Simulation summary

Experiment gives ZnS (F-43m) a volume of 19.09 Å³/atom (diffraction). At the DFT (PBEsol) level, zinc-blende ZnS (F$\bar{4}$3m) shows an atomic volume of 19.2 Å³ per atom.